DFT results

Pu1 Rb2 Sc1 Se4 [P2/m, #10] | r²SCAN+rVV10 | ΔEf: -1.83 eV per atom
Cr3 In1 Te8 V1 [R3m, #160], neutral vacancy on the tellurium sublattice (v_Te) (next to 3 Cr and 1 In), 26-atom cell, μi = μi(pure element) | MACE-MPA-0 (machine-learned potential) | formation energy: 1.73 eV
alpha-quartz SiO₂, carbon-phosphorus pair (C_O–P_Si) | PBE0 (remark: C_O–P_Si(-1) is lower with its parts further apart) | trap level Et − Ev (0/−1): 5.46 eV
Ti3RhPtIn3 [P-6] | r2SCAN | N(EF) with SOC: 0.47 per eV per atom
USnF6 [P2/c] | r²SCAN+rVV10 | μ0M: 0.19 T
Al1 B2 Ni5 [Immm, #71] | r2SCAN | spectral reflectance R(λ) at 450 nm: 48 % | spectral reflectance R(λ) at 550 nm: 51 % | spectral reflectance R(λ) at 633 nm: 60 % | spectral reflectance R(λ) at 650 nm: 62 %
Au1 Cu2 Ga1 S4 [I4̄2m, #121], neutral sulfur interstitial (Sᵢ), 32-atom cell, μi = μi(pure element) | MACE-MPA-0 (machine-learned potential) | formation energy: 1.15 eV
Cs1 Hg1 Na1 S2 [I4̄m2, #119] | mBJ | effective mass of electrons: 0.35 m0
fergusonite LaNbO4 [C2/c] | r2SCAN | cell volume per atom: 14.0 Å3/atom; vs measured: volume = 13.95 Å³/atom (diffraction)
As2 Mg1 [I4₁22, #98] | HSE06 | calculated bandgap: 1.49 eV
Cu2 La1 Ni1 [R3m, #160] | r2SCAN | imaginary part of the dielectric constant due to interband transitions at 3 eV: 11 | imaginary part of the dielectric constant due to interband transitions at 5 eV: 5.2
LiPd6Pb [P63/mmc] | r2SCAN | magnetic moment: 0.00 μ_B/atom
Rb4BaU3O12 [Im-3m] | r2SCAN | number of electrons in occupied 5f states per U atom: 2.5 | occupied U 5f band centre relative to the VBM: -1.82 eV | number of electrons in occupied 2p states per O atom: 4.7 | occupied O 2p band centre relative to the VBM: -2.00 eV
In3 Mg1 Rh1 Sc1 [Pmma, #51] | r2SCAN | number of electrons in occupied 5p states per In atom: 2.4 | indium 5p band centre (filled states only, Fermi level at zero): -3.03 eV
NaCaVO4 [Cmcm] | r2SCAN | sodium electric field gradient (Vzz): -0.53 ×10²¹ V/m² | η of the EFG at Na: 0.47 | magnitude of e²qQ/h at the Na site: 1.34 MHz | highest Na NQR frequency: 0.695 MHz | calcium electric field gradient (Vzz): -5.38 ×10²¹ V/m² | η of the EFG at Ca: 0.63
C₁₀H₁₇NO₃ [P2₁, #4] | r²SCAN+rVV10 shifted to the HSE06 gap | principal index of refraction at λ = 589 nm with vibration direction 39° from c: 1.56 | RI at 589 nm (vibration direction 49° from a): 1.62 | index of refraction for b-polarized light (589 nm): 1.64
Br1 Cl1 Cs1 Cu2 I1 [P2₁/m, #11] | r²SCAN+rVV10 | effective mass of electrons: 0.40 m0
half-Heusler HfNiSn | vdW-DF-cx | elastic stiffness constant C33: 263 GPa | elastic stiffness constant C44: 77.9 GPa | elastic stiffness constant C66: 77.9 GPa
brownmillerite-type Ca₂MnFeO₅ | r²SCAN+U | calcium electric field gradient (Vzz): 2.53 ×10²¹ V/m² | η of the EFG at Ca: 0.68 | magnitude of e²qQ/h at the Ca site: 2.49 MHz | highest Ca NQR frequency: 0.508 MHz | manganese electric field gradient (Vzz): -2.80 ×10²¹ V/m² | η of the EFG at Mn: 0.53
Ag1 O1 S1 Y1 [Pcca, #54] | r2SCAN | elastic stiffness constant C44: 7.8 GPa | elastic stiffness constant C55: 57.6 GPa | elastic stiffness constant C66: 32.0 GPa
Al6 Hf1 Zr5 [Ima2, #46], two widely spaced dopants | BEEF-vdW (remark: doubtful: it includes the strain energy of another functional's geometry) | E(pair) − E(isolated defects): 0.003 eV
InGaZnO4 [R3m], -4.5% uniaxial strain along [11-20] | optB88-vdW | cell volume per atom: 12.0 Å3/atom
B1 Co2 Hf1 Ru1 [P4/mmm, #123] | r2SCAN | calculated Eg^SOC: 0.00 eV
O4 Se1 V1 [P2₁/c, #14] | r²SCAN+U and HSE06 | frequency of the highest polar LO mode: 996 1/cm